- CdZnTe<sub>2</sub> [I-42d], hole-type charge carriers: HSE06+SOC Seebeck coefficient (1e+18 cm⁻³ doping, 600 K) 553 uV/K, Seebeck coefficient (1e+19 cm⁻³ doping, 600 K) 356 uV/K, Seebeck coefficient (1e+20 cm⁻³ doping, 600 K) 173 uV/K, Seebeck coefficient (1e+21 cm⁻³ doping, 600 K) 58 uV/K
- LaInS3 [P21/m]: DFT (r2SCAN) elastic stiffness C44 37.4 GPa, elastic stiffness C55 31.6 GPa, elastic stiffness C66 25.2 GPa, elastic stiffness C15 6.9 GPa, elastic stiffness C25 6.1 GPa, elastic stiffness C35 -1.7 GPa
- Ga<sub>2</sub>MoO<sub>6</sub> [P4<sub>2</sub>/mnm]: DFT (r2SCAN) calculated minimum direct band gap 1.01 eV
- K<sub>2</sub>HSBr [P2<sub>1</sub>/m], (010) surface, 12.0 Å thick: mBEEF (remark: doubtful: it includes the strain energy of another functional's geometry) specific surface energy 0.26 J/m^2
- Y<sub>3</sub>Ga<sub>5</sub>ZrO<sub>14</sub> [P321]: DFT (r2SCAN) formation enthalpy -2.86 eV/atom
- VMoAs<sub>2</sub> [P-3m1], same cell size and shape as VMoP<sub>2</sub>: DFT (PBEsol) phonon-limited basal-plane resistivity at 300 K 21.84 uOhm cm, e-ph resistivity at 300 K (I ∥ c) 14.45 uOhm cm, λ<sub>ep</sub> 0.247, electronic mean free path at T = 300 K 7.403 nm
- Rb<sub>2</sub>LiTcO<sub>4</sub> [I-4]: DFT (r2SCAN) (remark: doubtful) static relative permittivity 8.8
- strontium hafnium sulfide (SrHfS<sub>3</sub>) [C2/m]: r2SCAN shifted to the HSE06 gap calculated absorption onset relative to the band gap 0.53 eV, direct-transition absorption onset at α = 10 × 10⁴ cm⁻¹ 3.35 eV, linear absorption coefficient (direct transitions, 589 nm) 0.29 per μm, photovoltaic efficiency limit of a 0.5 μm film from direct optical transitions 13.2 %
- PbDyAgCl6 [P-31c]: r2SCAN+rVV10 shifted to the HSE06 gap n<sub>⊥c</sub> (λ = 589 nm) 1.96, refractive index n in the crystallographic c direction at λ = 589 nm 1.95
- Sc2Sb2Se3Te3 [Pm]: DFT (r2SCAN) (remark: doubtful: the cells may differ in a second way, such as a distortion that only some of them made, so their differences needn't come from the stated change) calculated energy band gap 0.55 eV
- Sr<sub>4</sub>Hf<sub>3</sub>SnO<sub>12</sub> [P-1]: DFT (r2SCAN) bulk elastic modulus 167 GPa
- Nb<sub>3</sub>Fe<sub>7</sub>CoAl [P3m1]: DFT (r2SCAN) 3p orbital population per Al atom (occupied states) 2.6, E<sub>F</sub>-referenced center of mass of the occupied Al 3p partial DOS -3.62 eV
- La2Cu4Al5 [Fmmm]: DFT (r2SCAN) elastic stiffness C44 56.8 GPa, elastic stiffness C55 77.7 GPa, elastic stiffness C66 37.8 GPa
- wolframite-type indium vanadate, +1% equibiaxial strain in (100): DFT (r2SCAN) unit-cell edge length a 4.699 angstrom, cell length b 5.692 angstrom, lattice parameter c 5.002 angstrom, ρ 5.707 g cm⁻³, ⟨d<sub>NN</sub>⟩ 1.843 angstrom, shortest bond length from In to its first coordination sphere 2.091 angstrom; vs experiment: unstrained InVO4 (phase not stated): density = 4.61 g/cm³ (crystalline phase)
- Zr<sub>2</sub>Bi [I4/mmm]: DFT (r2SCAN) cell volume per atom 23.9 Å³ per atom
- YSc2Se3 [Immm]: DFT (r2SCAN) worst-axis ρ<sub>0λ</sub> 20.3 ×10⁻¹⁶ Ω m²
- ZnGa<sub>3</sub>Si<sub>4</sub> [Imm2]: PET-OMAD-S (machine-learned potential) formation enthalpy 0.24 eV/atom
- BaGd2CuO5 [Pnma]: r2SCAN+U electric field gradient V<sub>zz</sub> at Ba 11.3 ×10²¹ V/m², η<sub>Q</sub>(Ba) 0.12, magnitude of the Ba quadrupole coupling constant 64.5 MHz, highest pure quadrupole resonance frequency of barium 32.3 MHz, electric field gradient V<sub>zz</sub> at Cu -13.5 ×10²¹ V/m², η<sub>Q</sub>(Cu) 0.01
- β-diniobium carbide, -3% axial strain in the [11-20] direction: MS-B86bl calculated energy band gap 0.00 eV; vs experiment: unstrained NbC0.5 (alloy, orthorhombic): band gap = 0 eV (a metal, no gap)
- BaOsO<sub>4</sub>I [C2/m]: r2SCAN+rVV10 shifted to the HSE06 gap calculated absorption onset relative to the band gap 0.02 eV, direct-transition absorption onset at α = 10 × 10⁴ cm⁻¹ 2.27 eV, linear absorption coefficient (direct transitions, 589 nm) 1.2 per μm, photovoltaic efficiency limit of a 0.5 μm film from direct optical transitions 23.3 %
- Sr2RhAuAl4 [Amm2]: DFT (r2SCAN) shear modulus μ 36.1 GPa, Young's modulus 89.7 GPa, Poisson ratio 0.24, ρ 5.34 g cm⁻³, bulk modulus (K) 55.5 GPa, A^U 0.72
- Ba<sub>3</sub>SbP [P2<sub>1</sub>/c]: DFT (r2SCAN) hole polaron binding energy (Fröhlich model) 70 meV, large-polaron binding energy for electrons 37 meV
- As<sub>16</sub>S<sub>17</sub> [P1]: HSE06+D3 calculated minimum direct band gap 2.41 eV, ρ 3.65 g cm⁻³, formation energy with respect to competing phases 34 meV per atom
- O'3-sodium nickel oxide: DFT (PBEsol) spin contribution to the Ni magnetic moment 0.65 Bohr magnetons; vs experiment: ordered moment = 1 μB (monoclinic Jahn-Teller distorted layered structure, powder, for Ni, neutron diffraction)
- PbBeSi2O6 [C2/c]: DFT (r2SCAN) 2p orbital population per O atom (occupied states) 5.1, mean energy of the filled oxygen 2p states measured from the valence band edge -3.03 eV
- TlCuScCl<sub>6</sub> [C2]: r2SCAN+rVV10 total magnetic moment per atom 0.00 μ_B/atom
- Nb2MoAl [Fm-3m]: hybrid DFT (HSE06) density of states N(E) averaged over approximately E<sub>F</sub> ± 0.2 eV 0.907 states/eV per atom, Fermi-surface average of v<sub>F</sub> 3.578 10⁵ m/s, single-crystal elastic constant C11 162.2 GPa, single-crystal elastic constant C12 209.8 GPa, single-crystal elastic constant C44 77.59 GPa
- HgGa<sub>2</sub>TeS<sub>3</sub> [P1]: r2SCAN+rVV10 effective mass of holes in a direction inclined at 6° to [10−1] 0.30 m₀, hole effective mass m<sub>h</sub>* at 3° from the b* axis 1.2 m₀, effective mass of holes in a direction inclined at 14° to [101] 3.1 m₀
- AlCmO3 [R-3c]: DFT (r2SCAN) formation energy relative to the convex hull 0.0 meV per atom, energy of cohesion 6.65 eV/atom, ρ 10.12 g cm⁻³, total magnetic moment 0.00 μB per formula unit, energy of formation including the spin-orbit interaction -3.455 eV/atom
- BaY<sub>2</sub>PtO<sub>5</sub> [P4/mbm]: DFT (r2SCAN) CBM effective mass 2.30 m₀
- Mg2Rh2In [Immm]: DFT (r2SCAN) Drude plasma energy ħΩ_p 4.49 eV, Fermi-surface rms average of v<sub>F</sub> 6.75 ×10⁵ m/s, λ × ρ<sub>0</sub> 17.4 ×10⁻¹⁶ Ω m², min. plasma freq. 3.84 eV, largest principal plasma frequency 5.39 eV, ρλ product along the best axis 12.9 ×10⁻¹⁶ Ω m²
- Ni<sub>4</sub>Pt<sub>4</sub>Ga [I4/mmm]: DFT (r2SCAN) volume magnetization μ<sub>0M</sub> 0.36 T, Fermi-level spin polarization -58 %